Computed values

- zinc blende ZnS [F-43m], -3% biaxial strain in the (001) plane, other dimensions held: DFT-HSE06 theoretical band gap E_g 3.75 eV; vs expt.: unstrained ZnS (zincblende, F-43m): band gap 3.54 eV (300 K, direct)
- LiN [Immm]: r2SCAN+rVV10 (remark: the magnetic order is undecided) net magnetic moment μ 0.12 μB/atom
- Hf2BBi [P63/mmc]: PBEsol with the coupling to phonons Sommerfeld constant γ 6.08 mJ/(mol K²)
- bowieite (Rh2S3): DFT-r2SCAN off-diagonal share of the lattice thermal conductivity at 300 K from r2SCAN Boltzmann transport 1 %, lattice thermal conductivity anisotropy κ_max/κ_min at 300 K (r2SCAN) 1.4, lattice thermal conductivity along the least conductive direction at 300 K (r2SCAN) 17.70 W/mK, average frequency-normalised phonon broadening at 300 K at the r2SCAN level 0.4 %, LTC in the direction of easiest heat flow at 300 K from the phonon Boltzmann equation at the r2SCAN level 23.94 W/mK, phonon mean-free-path at a normalised accumulated thermal conductivity of 0.5 at 300 K (Peierls–Boltzmann equation, r²SCAN) 110.2 nm
- double perovskite Ba2MgWO6, temperature: 600, bands: hse06, doping: 21: r2SCAN's bands fitted to HSE06's (with spin-orbit coupling) band gap (+) or band overlap (−) of the band structure used, in HSE06 with SOC 4.32 eV
- RbH2AsO4 [I-42d]: DFT-r2SCAN density ρ 3.35 g/cm³, signed distance to the hull of all other phases (positive above) 12 meV per atom, cohesive energy 3.91 eV/atom; vs expt.: density 3.28 g/cm³ (single crystal)
- CsTaO3 [Fd-3m]: DFT-r2SCAN net magnetic moment μ 0.00 μB/atom
- ordered LiI0.4Br0.6 [I4/mmm]: DFT-r2SCAN atomic volume 23.6 A^3/atom
- TiO2 [C2/m]: r2SCANh atomic volume 12.8 A^3/atom; vs expt.: TiO2 (P42/mnm): volume 10.41 Å³/atom (diffraction)
- (110) zinc blende CdO surface, 7.3 Å film: optB88-vdW surface energy 0.93 J/m^2; vs expt.: CdO (Fm-3m): mean surface energy 0.5 J/m² (rough surface enthalpy from heat of dissolution of powder, heat of solution calorimetry)
- CdBeSSe [P3m1]: HSE06+D3(BJ) theoretical band gap E_g 2.04 eV
- AlSb with 30% GaSb, doped with 10^19.9 cm⁻³ Zn, grown at 575 °C with anion share 1 and 10^−3 bar of hydrogen, annealed at 350 °C: VASP (PBEsol with hybrid band edges) log10 hole carrier concentration (cm-3) 19.89, acceptor transition level relative to the VBM 0.0267 eV, log₁₀(compensating charge density/cm⁻³) 18.15, dopant supersaturation 0.00604 eV
- SrIn2O4 [Fd-3m]: HSE06, of the electrons alone, at long wavelengths refr. index 1.887, n_max − n_min 0.000
- rock-salt SrSe [Fm-3m]: DFT-PBEsol atomic volume 29.9 A^3/atom; vs expt.: volume 30.23 Å³/atom (diffraction)
- ZrNbAl [P4/nmm]: DFT-r2SCAN density ρ 6.01 g/cm³, signed distance to the hull of all other phases (positive above) 56 meV per atom, cohesive energy 5.57 eV/atom, electronic density of states at the Fermi level N(E_F) 0.89 per eV per atom
- ZrTi2HfN4 [P4mm]: DFT-r2SCAN (remark: without LO-TO splitting) highest Γ-point phonon frequency 632 1/cm
- GaAs, doped with 10^19 cm⁻³ Zn, grown at 875 °C with anion share 0.5: VASP (PBEsol with hybrid band edges) log10 hole carrier concentration (cm-3) 19.00, log₁₀(compensating charge density/cm⁻³) 15.55, log10 concentration at the solubility limit (at./cm³) 20.06, dopant supersaturation -0.484 eV
- Sc2FeBeSi [C2/m]: DFT-r2SCAN largest site-resolved magnetic moment 2.45 μB, μ_0M_s 0.22 T, absolute spin polarisation at the Fermi level 42 %, energy change from FM to the most stable non-FM ordering 3 meV per magnetic atom
- Ti2CO [R-3m]: DFT-PBEsol lattice constant a 3.008 Å, length of lattice vector c 15.03 Å, density ρ 5.234 g/cm³, mean nearest-neighbour distance 2.112 Å, shortest interatomic contact 2.082 Å
- ZnO [F-43m], +0.75% biaxial strain in the (001) plane: rigid-ion Morse (force field) atomic volume 11.7 A^3/atom; vs expt.: unstrained ZnO (P63mc): volume 11.90 Å³/atom (298 K, diffraction)
- Mg2PdCd [Fm-3m]: DFT-r2SCAN net magnetic moment μ 0.00 μB/atom
- GaHf2NbO8 [I-4]: DFT-r2SCAN net magnetic moment μ 0.00 μB/atom
- Hf2Mo3Zn [R-3m]: isotropic Eliashberg theory in r2SCAN superconducting transition temperature from isotropic Eliashberg theory 7.6 K
- BaPtBi [P-6m2]: DFT-r2SCAN net magnetic moment μ 0.00 μB/atom
- RbSe [P-62m]: r2SCAN+rVV10 atomic volume 38.1 A^3/atom
- NaNCO [R3m]: vdW-DF2 hole eff. mass (directional harmonic avg.) 2.323 m0
- hexagonal K2MnF6: DFT-r2SCAN enthalpy of formation -3.01 eV/atom
- CaEu3N2H2 [Cm]: DFT-r2SCAN largest site-resolved magnetic moment 6.60 μB, μ_0M_s 1.80 T, absolute spin polarisation at the Fermi level 100 %, energy change from FM to the most stable non-FM ordering 23 meV per magnetic atom
- CaIn2P2 [P63/mmc]: DFT-r2SCAN atomic volume 24.8 A^3/atom; vs expt.: volume 24.39 Å³/atom (90 K, diffraction)
- MgHg2Cd3Zn2 [Amm2], wavelength: 450, thickness: 10: r2SCAN, from the optical spectrum intraband plasma frequency 7.39 eV
- Cs2SrMgBi2 [Ibam]: DFT-HSE06 theoretical direct gap E_g^dir 1.42 eV
- Zr3BeC3 [R3m]: DFT-r2SCAN enthalpy of formation -0.84 eV/atom